Y₃Ag₃Au₂ (space group P6̄2m) / r²SCAN / mean atomic volume: 22.6 Å³/atom
TiFeCoNi (space group Pmmm) / r²SCAN / mean atomic volume: 11.9 Å³/atom
NbSn2PtTe7Se (space group Pm), -1.5% uniaxial strain along [001] / GGA-PBEsol / mean atomic volume: 27.9 Å³/atom
Gd₂Ag₂SeS₃ (space group Cm) / r²SCAN / mean atomic volume: 23.1 Å³/atom
BaLaNiPO₆ (space group Cm) / CHGNet 0.3.0 (machine-learned potential) / mean atomic volume: 11.7 Å³/atom
NbW₃Se₇Te (space group P3m1), under uniaxial strain of +3% in the [11̄00] direction / rVV10 / mean atomic volume: 22.7 Å³/atom
PtH₂I₆ (space group C2/c) / r²SCAN+rVV10 / mean atomic volume: 33.5 Å³/atom
NiₓRu₁₋ₓAl (x = 0.733) (space group Pm3̄m), statistically disordered mixed crystal / r²SCAN / mean atomic volume: 12.2 Å³/atom
Bi₅Nb₃O₁₅ (space group Pnc2) / r²SCAN+rVV10 / mean atomic volume: 14.1 Å³/atom
Tb5SiSe4 (space group I4/m) / r²SCAN / mean atomic volume: 24.3 Å³/atom
Zn₃Sn₃Se₄Te₂ (space group C2/m) / SevenNet-0 (machine-learned potential) / mean atomic volume: 25.9 Å³/atom
VWP2 (space group Imm2) / PET-MAD-S 1.6 (machine-learned potential) / mean atomic volume: 13.9 Å³/atom
CrTiSiO₅ (space group C2/c) / r²SCAN+U / mean atomic volume: 11.2 Å³/atom
fluorite-type nickel disilicide, ε_biax = -2.25% in the (110) plane / HISS / mean atomic volume: 12.5 Å³/atom; vs observed: unstrained NiSi2 (Fm-3m): volume 13.17 Å³/atom (diffraction)
RbLiBr₂ (space group Immm), under uniaxial strain of +1.5% in the [100] direction / GGA-PBEsol / mean atomic volume: 30.8 Å³/atom; vs observed: unstrained RbLiBr2 (Cmcm): volume 31.56 Å³/atom (diffraction)
NiPdSi₂ (space group Pmc2₁) / r²SCAN / mean atomic volume: 13.3 Å³/atom